According to DFT (r2SCAN), CaPtH6 in F-43m, cubic has a total magnetic moment per atom of 0.00 μB/atom.

At the DFT (PBE) level, GeSi5 in P31m shows a frequency of the lowest Γ-point optical mode (negative values denote imaginary frequencies) of 89.65 cm-1.

According to DFT (r2SCAN), In2Ti3TeO12 in P1, triclinic has a computed smallest valence-to-conduction band separation at the same k-point of 2.85 eV.

At the DFT (r2SCAN) level, Mn2O3 in Im-3, cubic shows a theoretical density of 5.31 g/cm3, a formation energy ΔEcp relative to the most competing phases of 58 meV/atom, a cohesion energy of 5.01 eV/atom and an electronic density of states at the Fermi level N(EF) of 0.13 per eV per atom. In experiments on Mn2O3 (phase not stated), the cohesive energy is 2267.9 kJ/mol (298 K). In experiments on Mn2O3 (α, Ia-3), the density is 4.89 g/cm³ (298 K).

At the PET-MAD-S 1.6 (machine-learned potential) level, wurtzite CdTe in P63mc (at 1.5 GPa) shows a volume per atom of 34.0 Å3/atom. When CdTe (F-43m) at ambient pressure is measured, the volume is 34.01 Å³/atom (diffraction).

According to DFT (PBEsol), L12 Pd3Au (biaxial ε∥ = +2%, (110) plane) has an electronic DOS in a window of about ±0.2 eV centered on the Fermi energy of 1.290 states/eV per atom, an energy relative to the unstrained structure of 10.77 meV/atom and an average in-plane normal stress (+ tensile, − compressive) of 5.713 GPa.

At the DFT (r2SCAN) level, U5BC2 in R-3m shows an E_f of -0.22 eV/atom.

According to DFT (PBE), Sn5Sb in Cm has a computed bandgap of 0.00 eV.

According to r2SCAN+rVV10, CsZnAs in Cmcm, orthorhombic has an E_f of -0.45 eV/atom.

At the DFT (PBEsol) level, the neutral Au(Cu) defect in L12 AuCu3 (32-atom supercell) shows an electronic DOS in a window of about ±0.4 eV centered on the Fermi energy of 0.287 states/eV per atom.

At the DFT (r2SCAN) level, Ba6PbBi2 in I4/mmm, tetragonal shows a theoretical density of 5.61 g/cm3, a cohesion energy of 3.02 eV/atom and an electronic density of states at the Fermi level N(EF) of 0.443 per eV per atom.

At the DFT (r2SCAN) level, ordered Cs0.5Li0.5YO2 in R-3m, rhombohedral shows a total magnetic moment per atom of 0.00 μB/atom.

According to DFT (LDA), ordered Nb0.5Ta0.5W in P4/mmm, tetragonal has an electronic DOS in a window of about ±0.2 eV centered on the Fermi energy of 0.606 states/eV per atom and a ⟨vF⟩ of 7.692 10⁵ m/s.

At the DFT (PBEsol) level, LiTi2O4 in Imm2 shows a theoretical density of 4.04 g/cm3 and an electronic density of states at the Fermi level N(EF) of 0.20 per eV per atom.

According to HSE06@PBE, Cs2AgSbCl6 double perovskite in Fm-3m, cubic (biaxial ε∥ = +3.6%, (111) plane) has a computed bandgap of 2.25 eV.

At the r2SCAN+U level, FeF3 in C2, monoclinic shows a volume per atom of 12.5 Å3/atom. When FeF3 (R-3c) is measured, the volume is 12.98 Å³/atom (diffraction).

At the DFT (PBEsol) level, fluorite CdF2 in Fm-3m shows a harmonic mean of the directional hole effective masses of 2.744 mₑ, a polycrystalline shear modulus in the Voigt-Reuss-Hill approximation of 31.65 GPa, a Hill-averaged Young's modulus of 86.63 GPa, a C11 of 182.1 GPa and a C12 of 73.40 GPa. Experimentally, it has a shear modulus of 33.01 GPa (fluorite, 295 K, Hill average of single-crystal constants, ultrasonic pulse), a C11 of 186 GPa (fluorite, single crystal, 300 K, ultrasonic) and a C12 of 67 GPa (cubic).

At the the learned potential PET-MAD, at its own relaxed structure and not DFT's level, Li3Y2Th3 in R-3m, rhombohedral shows a MLIP-relaxed volume of 28.89 Å3/atom, a formation energy ΔEf with structures relaxed and evaluated by a machine-learned interatomic potential of 0.062 eV/atom and a MLIP energy above competing phases (MLIP-relaxed structures) of 65 meV/atom.

According to SCAN, Hg2B in P42/mnm, tetragonal has an electronic DOS in a window of about ±0.2 eV centered on the Fermi energy of 0.331 states/eV per atom.

At the DFT (r2SCAN) level, Lu2ReAl in Fm-3m shows an E_f of -0.16 eV/atom.

According to r2SCAN linear response, mean field, BaFe2O4 in Ama2, orthorhombic (transition: Néel) has a T_N^MFA (linear response) of 1583 K.

According to DFT (r2SCAN), CuMnSbO6 in C2/m, monoclinic has a computed bandgap of 0.45 eV.

According to hybrid DFT (HSE06), B1 RbF has a computed smallest valence-to-conduction band separation at the same k-point of 7.78 eV. In the lab, it shows a band gap of 10.3 eV (rock salt, mostly low-temperature values).

At the hybrid DFT (HSE06) level, BeCrO4 in I-4, tetragonal shows a computed bandgap of 4.00 eV.